Q: What does PBE+D3(BJ) give for monoclinic MgSn3Zn2O6 (space group Pm, monoclinic) (-0.5% biaxial strain in the (001) plane)?
A: The strain energy per atom is 0.345 meV per atom and the half-trace of the in-plane stress tensor (compression negative) is -0.532 GPa.

Task: estimate the GFN1-xTB (tight binding) result for tetragonal ordered Sn0.1Si0.9 (space group I-4, tetragonal).
Answer: min. optical phonon freq. at Γ (imag. as negative) 98.93 cm⁻¹

Q: What does HSE06 give for orthorhombic BaIn2Te4 (space group Cccm, orthorhombic)?
A: The computed bandgap energy is 1.66 eV.

Task: estimate the vdW-DF-cx result for tetragonal ordered W0.75Mo0.25O3 (space group I4mm, tetragonal) (at 6 GPa).
Answer: computed bandgap energy 0.24 eV

Task: estimate the r2SCAN+rVV10, for the best-conducting or the mean polarisation result for hexagonal Hg4Nb3S6 (space group P-62m, hexagonal) (remark: above a zero of ε1 at 0.42 eV that is too damped to count).
Answer: first plasmon energy E_p (best-conducting or mean polarisation) 18.96 eV

Q: What does PBEsol+DMFT at 600 K give for monoclinic Mn5O8 (space group C2/m, monoclinic) (double counting: following, kelvin: 600)?
A: The DMFT magnetic-ion character of the band-edge states (lesser of the two edge values, 0 if there is no gap or a broad band defines it) is 60 %.

Q: What does PBE give for w-BN (space group P63mc) (+1.5% biaxial strain in the (0001) plane)?
A: The ε(0) is 7.0.
When unstrained BN (phase not stated) is measured, the static permittivity is 7.1 (298 K, from infrared measurement).

Task: estimate the r2SCAN result for YBe2B2 (space group I4/mmm).
Answer: heat of formation -0.35 eV/atom

Task: estimate the r2SCAN result for hexagonal NaNbS2 (space group P6_3/mmc, hexagonal).
Answer: volume 17.9 Å^3/atom
In the lab, it shows a volume of 17.81 Å³/atom (diffraction).

Task: estimate the r2SCAN result for orthorhombic BaAg2P4 (space group Fddd, orthorhombic).
Answer: net spin moment 0.00 μ_B/atom

Task: estimate the r2SCAN+rVV10 result for B2 KI.
Answer: volume 38.1 Å^3/atom
As measured, KI (Fm-3m) has a volume of 43.78 Å³/atom (diffraction).

Task: estimate the HSE06 result for cubic Cs2PtH6 (space group Fm-3m, cubic).
Answer: computed min. direct gap 4.88 eV